Rh2Sn5 (space group C2/c), 119Sn Mössbauer spectrum by r2SCAN → mean IS (vs. CaSnO3 or SnO2) 2.11 mm/s
PrDyS3 (space group No. 62) by r2SCAN → energy offset between the first and second valence bands 0.00 eV
kesterite Cu2ZnSnS4 by r2SCAN+rVV10 → cell volume per atom 19.6 Å^3/atom [experimental value: volume = 20.02 Å³/atom (293 K, diffraction)]
Fm-3m Ag(100) grown on Fm-3m LaSe(100) by r2SCAN+rVV10 → work per unit area to separate the interface into two free surfaces 1.29 J/m2, shortest film–substrate distance 2.79 Å, work function difference (Ag minus LaSe) 1.98 eV
ordered In0.5Ga0.5P (space group No. 156), at 0.5 GPa by LDA → cell volume per atom 22.1 Å^3/atom
K2LiNpSe4 (space group No. 10) by r2SCAN+rVV10 → hole effective mass along [010] 1.3 m₀
TiRuRhZn (space group No. 216) by r2SCAN → absorption cross section per unit volume of a small sphere in water from 400 to 700 nm 8.0 μm²/μm³, absorption cross section per unit volume of a small sphere in water from 700 to 1350 nm 5.4 μm²/μm³
ZnSnF6 (space group No. 225) by LDA → isotropic shear modulus μ (Hill approximation) 36.78 GPa, Hill-averaged Young's modulus 99.03 GPa, c11 242.9 GPa, c12 39.59 GPa, c44 15.57 GPa
Zr5Ir6Zn (space group No. 71), 193Ir Mössbauer resonance by r2SCAN → mean IS (vs. metallic Ir) 1.01 mm/s
NbMoCu2Al4 (space group C222) by LDA (remark: doubtful: it includes the strain energy of another functional's geometry) → energy per atom referenced to the P-4m2 atomic arrangement -2.875 meV atom⁻¹
Mg3Cd3Se2Te4 (space group No. 156) by r2SCAN → electron band mass 0.16 m₀
Mg2NbB6 (space group P6/mmm) by r2SCAN → unscreened free-carrier plasma energy ħω_p 4.26 eV, minimum unscreened ħω_p over polarizations 1.97 eV, lowest-energy plasmon 21.37 eV, percentage of solar radiation absorbed by an opaque slab 54 %, spectral width of the hyperbolic regime 0.77 eV
BaAgSeF (space group No. 129), +3% uniaxial strain along [100] by PBEsol → lowest zone-centre optic mode frequency (negative when imaginary) 48.59 cm^-1
P63/mmc Ti2InN(0001) grown on F-43m AlP(110) by r2SCAN+rVV10 → shortest film–substrate distance 2.48 Å, interface dipole potential step ΔV 0.572 eV
Ag2BC2 (space group I4/mmm) by MS-B86bl → mean density of states in a window of roughly ±0.2 eV centred on EF 0.334 states/eV per atom
YbBeH4 (space group No. 15) by HSE06 → theoretical energy band gap 1.15 eV